Formula, Symmetry, System, Theory, Atomic volume [Å³ per atom], measured
orthorhombic Ba2 Fe1 Nd1 O5, No. 46, -, r²SCAN+U, 16.1, -
monoclinic F1 Ge2 La1 O5, No. 8, -, r2SCAN, 12.6, -
rhombohedral Sb, -, -, PBE+SOC, 32.2, "volume 29.99 Å³/atom (78 K, diffraction)"
rhombohedral Cl2 Pd1, No. 148, -, r²SCAN+rVV10, 25.7, Cl2 Pd1 (Pnnm): volume 23.33 Å³/atom (diffraction)
tetragonal Ca2 S1 Se1, No. 123, -, LDA, 22.9, -
trigonal Al2 Ga1 P2 Sb1, No. 156, uniaxial strain ∥ [0001]: +1%, PET-OMat-S (machine-learned potential), 23.7, -
fluorite CdF2, No. 225, -, optB88-vdW, 13.6, volume 13.03 Å³/atom (diffraction)
hexagonal La1 Pd1 Tl1, No. 189, -, r2SCAN, 24.6, volume 24.02 Å³/atom (diffraction)
cubic Ba7 K1, No. 229, -, r2SCAN, 66.4, -
tetragonal Pr1 Ru1 Si1, No. 129, -, r2SCAN, 20.9, volume 20.15 Å³/atom (diffraction)
tetragonal Co1 Mn1, No. 141, -, PBE, 11.0, -
TiWAl6, Cmmm, -, PBEsol, 15.1, -
monoclinic B1 F4 I1 Mg1, No. 8, -, r2SCAN, 17.1, -
rhombohedral Au9 K5, No. 160, -, r2SCAN, 24.3, -
trigonal Al1 B1 P2, No. 156, -, PBE, 16.2, -
Mo3B4, Immm, -, r2SCAN, 9.6, -
tetragonal Cd1 Mg1 Te2, No. 115, -, PET-OMAD-S (machine-learned potential), 33.8, -
hexagonal B10 Mg3 Ta2, No. 191, -, PBE, 9.5, -
hexagonal Y1 Zn5, No. 191, -, r²SCAN+rVV10, 16.3, volume 17.00 Å³/atom (diffraction)
antiperovskite Sr3NSb, Pm-3m, -, LDA, 26.2, -
zinc-blende GaAs, F-43m, -1.5% biaxial strain in the (111) plane, r²SCAN+rVV10, 22.0, unstrained GaAs (F-43m): volume 22.59 Å³/atom (diffraction)
hexagonal Te2 Th1, No. 189, -, r²SCAN+rVV10, 31.3, -
rhombohedral K1 Li1 Lu2 Te4, No. 166, -, r²SCAN+rVV10, 30.5, -
rhombohedral Cd1 Cs1, No. 166, -, optB86b-vdW, 53.9, -